Computed values

- Pb3O4 [Pbam]: SevenNet-l3i5 (machine-learned potential) volume 18 Å³ per atom [experimental value: Pb3O4 (P42/mbc): volume = 18.20 Å³/atom (293 K, diffraction)]
- Sn₃GeS₄ [R3]: r²SCANh volume 27 Å³ per atom
- C₁₆H₁₈O₂ [P2₁/c]: r²SCAN+rVV10 volume 8 Å³ per atom
- Cu2HgSiS4 [Pc]: CHGNet 0.3.0 (machine-learned potential) volume 20 Å³ per atom